First-principles data

compound & symmetry & theory & remark & result & observed \\
\hline
Al4As3Sb & R3m, No. 160 & hybrid DFT (HSE06) & - & m_e* 0.32 m₀ & - \\
InAuI4 & I-4, No. 82 & r2SCAN shifted to the HSE06 gap+SOC & - & calculated absorption edge offset above E_g 0.04 eV; direct optical absorption onset E_onset at 10 μm⁻¹ 2.80 eV; direct absorption coefficient at 589 nm 0.00 per μm; maximum theoretical PV efficiency for a 0.5-micrometer-thick absorber (direct absorption only) 18.7 % & - \\
HfTa8Nb2 & C2/m & DFT (r2SCAN) & - & mean Bader atomic volume of hafnium 15.8 Å^3; mean Bader atomic volume of tantalum 19.0 Å^3; mean Bader atomic volume of niobium 17.1 Å^3 & - \\
NbFr5O4F2 & Amm2, No. 38 & r2SCAN+rVV10 shifted to the HSE06 gap & - & index of refraction for a-polarized light (589 nm) 1.75; index of refraction for b-polarized light (589 nm) 1.76; n_c(589 nm) 1.75 & - \\
Ga2MgSiAs4(110) slab & I-4, No. 82 & r2SCAN+rVV10 & may be polar & surface energy per unit area 0.8 J m⁻² & - \\
SrO(100) [Fm-3m] covered by KO(110) [Cmce] & - & r2SCAN+rVV10 & - & work of separation 0.457 J m⁻²; shortest film–substrate distance 2.55 angstrom; interface dipole -0.740 eV & - \\
Ge2SbO6 & C2/c & DFT (r2SCAN) & metallic, and in good metals electrons carry most of the heat & bulk/shear modulus ratio 1.92; longitudinal sound velocity 4.58 km/s; S-wave velocity V_S 2.54 km/s; Debye velocity 2.83 km/s; Debye temperature 350 K; theoretical minimum κ_L 0.93 W/(m K) & - \\
C10H14N4S2 & P21/c, No. 14 & r2SCAN+rVV10 & - & nearest-neighbour C–H distance 1.08 angstrom; nearest-neighbour C–N distance 1.36 angstrom; nearest-neighbour C–S distance 1.68 angstrom & - \\
AlPt2Mg2 & C2/c, No. 15 & DFT (r2SCAN) & - & ρ × λ (worst axis) 33.0 ×10⁻¹⁶ Ω m² & - \\
CsAtCl2 & R-3m, No. 166 & r2SCAN+rVV10 & - & convex hull distance ΔE_hull 0.0 meV atom⁻¹; mass density 4.85 g/cm^3; formation energy with SOC -1.434 eV per atom & - \\
Nb4V9 & R-3m, No. 166 & PET-OMat-S (machine-learned potential) & - & volume 15 A^3/atom & - \\
omega-phase zirconium(21-30) slab & - & DFT (r2SCAN) & - & workfunction 3.8 eV & Zr (P63/mmc): work function = 4.05 eV (photoelectric measurement) \\